DFT results

Q: What does r²SCAN give for DyHoO2Te (P21/m)?
A: The volume is 20 Å³/atom.

Task: estimate the r2SCAN+U result for Mo3La2O12 (C2/c).
Answer: volume 15 Å³/atom
As measured, it has a volume of 15.21 Å³/atom (diffraction).

Task: estimate the r²SCAN result for CoNa2Se2 (Ibam) (spins parallel) (remark: doubtful: the cell isn't fully relaxed).
Answer: volume 22 Å³/atom

Task: estimate the HSE result for AgAuZnSiS4 (I-4) (-1% biaxial strain in the (001) plane).
Answer: volume 21 Å³/atom